{"formula": "CsCuUTe3", "sg": "Cmcm", "xc": "r2SCAN+rVV10", "average volume per atom [Å3/atom]": 35}
{"formula": "(10-10) InAlS3 surface", "sg": "R-3", "case": "d_slab = 3.7 Å", "xc": "LDA", "theoretical lowest direct band-gap energy E_dir [eV]": 1.775}
{"formula": "Rb4Cu4Br7Cl4", "sg": "P4/mmm", "xc": "r2SCAN+rVV10", "volumetric mass density [g/cm³]": 4.31, "ΔE vs. competing phases [meV/atom]": 25, "cohesive energy per atom [eV/atom]": 3.08, "DOS at EF [per eV per atom]": 0.24}
{"formula": "Mn2FeTaO6", "sg": "P1", "xc": "r2SCAN", "largest atomic magnetic moment [Bohr magnetons]": 4.03, "spontaneous magnetization [T]": 0.53, "energy by which FM order is favored over the best competing order [meV per magnetic atom]": -141}
{"formula": "arsenic(III) fluoride", "sg": "Pna21", "xc": "r2SCAN+D4", "average volume per atom [Å3/atom]": 16}
{"formula": "RbLaS2", "sg": "P-3m1", "xc": "r2SCAN", "ΔHf [eV/atom]": -2.1}
{"formula": "KNb(BO3)2", "sg": "R-3c", "xc": "r2SCAN, of the electrons alone, at long wavelengths", "birefringence": 0.318, "refractive index n": 1.860}
{"formula": "SrGaSiH", "sg": "P3m1", "case": "(0001) biaxial strain, ε = +1%", "xc": "PET-MAD-S 1.6 (machine-learned potential)", "average volume per atom [Å3/atom]": 19, "observed": "unstrained SrGaSiH (P3m1): volume 19.00 Å³/atom (diffraction)"}
{"formula": "NiCr2O4", "sg": "Fd-3m", "case": "+3% biaxial strain in the (001) plane", "xc": "PBEsol", "average volume per atom [Å3/atom]": 10, "observed": "unstrained NiCr2O4 (Fd-3m): volume 10.24 Å³/atom (302 K, diffraction)"}
{"formula": "CaCuH3", "sg": "Pm-3m", "xc": "r2SCAN", "magnetic moment per atom [μB per atom]": 0.0}
{"formula": "chromium trichloride", "sg": "R-3c", "xc": "r2SCAN", "largest atomic magnetic moment [Bohr magnetons]": 2.73, "spontaneous magnetization [T]": 0.42, "energy by which FM order is favored over the best competing order [meV per magnetic atom]": 5, "observed": "CrCl3 (hexagonal): ordered moment 2.7 μB (for Cr, neutron diffraction); CrCl3 (phase not stated): saturation magnetisation 0.388 T"}
{"formula": "K3CuMo2O8", "sg": "P21/c", "xc": "r2SCAN", "magnetic moment per atom [μB per atom]": 0.0}
{"formula": "WIrB6", "sg": "R3m", "xc": "PBE", "average volume per atom [Å3/atom]": 9}
{"formula": "LiCaVO4", "sg": "I-4", "xc": "r2SCAN", "volumetric mass density [g/cm³]": 3.14, "ΔE vs. competing phases [meV/atom]": 41, "cohesive energy per atom [eV/atom]": 5.65}
{"formula": "SCl4", "sg": "I-43m", "xc": "r2SCAN+D4", "average volume per atom [Å3/atom]": 26}
{"formula": "SrEuTe2", "sg": "R-3m", "xc": "r2SCAN", "magnetic moment per atom [μB per atom]": 1.8}